According to DFT (r2SCAN), Lu(BH4)3 (space group Fm-3c) has a mean atomic volume of 10 A^3/atom.
At the DFT (PBEsol) level, Mg2Pb5S5Se2 (space group Cm) shows a mean atomic volume of 24 A^3/atom.
According to DFT (PBEsol), HfCr2N (space group Amm2) has a mean atomic volume of 13 A^3/atom.
At the DFT (r2SCAN) level, LiScTi2O6 (space group R3) shows a mean atomic volume of 11 A^3/atom.
At the r2SCAN+U level, RbBaMoF6 (space group P-31c) shows a mean atomic volume of 19 A^3/atom.
At the r2SCAN+rVV10 level, Rb2SrGeBr6 (space group P21/c) shows a mean atomic volume of 35 A^3/atom.
Measurements on HgS (F-43m) find a volume of 25.05 Å³/atom (diffraction). According to AM05, HgS (space group P42/mnm) has a mean atomic volume of 27 A^3/atom.
According to PET-MAD-S 1.6 (machine-learned potential), NiAgCuAl (space group Pmmm) has a mean atomic volume of 13 A^3/atom.
At the DFT (PBEsol) level, SrInAlSe4 (space group P4/nbm) shows a mean atomic volume of 28 A^3/atom.
According to DFT (r2SCAN), Sc2Ru3Al (space group Cmmm) has a mean atomic volume of 15 A^3/atom.
According to r2SCAN+rVV10, YCu4Zn2 (space group I4/mmm) has a mean atomic volume of 14 A^3/atom.
According to PET-MAD-S 1.6 (machine-learned potential), RaCd2Sb2 (space group P-3m1) has a mean atomic volume of 34 A^3/atom.
According to DFT (r2SCAN), Hf3Cu6Ga5 (space group Immm) has a mean atomic volume of 15 A^3/atom.
In the lab, C6H8N2O2 (P21/c) shows a volume of 9.13 Å³/atom (100 K, diffraction). At the r2SCAN+rVV10 level, C6H8N2O2 (space group P21/c) shows a mean atomic volume of 8 A^3/atom.
According to DFT (r2SCAN), Pt9Sn2Sb (space group P4/mmm) has a mean atomic volume of 16 A^3/atom.
According to DFT (r2SCAN), Y6Ru5In (space group Cmmm) has a mean atomic volume of 21 A^3/atom.
At the r2SCAN+U level, BaZnTiF7 (space group P21/c) shows a mean atomic volume of 13 A^3/atom.
According to r2SCAN+U, Sc2GaTiO6 (space group Pna21) has a mean atomic volume of 12 A^3/atom.
At the DFT (r2SCAN) level, Li2MgW2O8 (space group P-1) shows a mean atomic volume of 10 A^3/atom.
According to r2SCAN+rVV10, Rb4La3USe8 (space group R-3m) has a mean atomic volume of 33 A^3/atom.
At the DFT (r2SCAN) level, Th3PbC2 (space group P63/mmc) shows a mean atomic volume of 24 A^3/atom.
At the DFT (r2SCAN) level, Sc4FeCo (space group P4/mmm) shows a mean atomic volume of 19 A^3/atom.
At the r2SCAN+rVV10 level, C18H12Cl4 (space group P21/c) shows a mean atomic volume of 11 A^3/atom.
According to SevenNet-0 (machine-learned potential), CSc2 (space group P-3m1) has a mean atomic volume of 18 A^3/atom.
At the DFT (r2SCAN) level, Ba2MnCrP4O14 (space group P1) shows a mean atomic volume of 13 A^3/atom.
Measurements on IrSn2 (Fm-3m) find a volume of 21.22 Å³/atom (diffraction). According to DFT (r2SCAN), IrSn2 (space group Fm-3m) has a mean atomic volume of 22 A^3/atom.
At the DFT (PBEsol) level, Pb5MgSeTe5 (space group P3m1) shows a mean atomic volume of 31 A^3/atom.
According to DFT (r2SCAN), MnRhCoZn (space group F-43m) (remark: doubtful) has a mean atomic volume of 13 A^3/atom.
According to DFT (LDA), PbZn3STe3 (space group R3m) has a mean atomic volume of 28 A^3/atom.
According to DFT (r2SCAN), SrIn2(P2O7)2 (space group C2/c) has a mean atomic volume of 13 A^3/atom.
At the r2SCAN+U level, TlPuO2(CO3) (space group P63/mmc) shows a mean atomic volume of 15 A^3/atom.
At the MACE-MPA-0 (machine-learned potential) level, WTiSn2Se8 (space group C2/m) shows a mean atomic volume of 26 A^3/atom.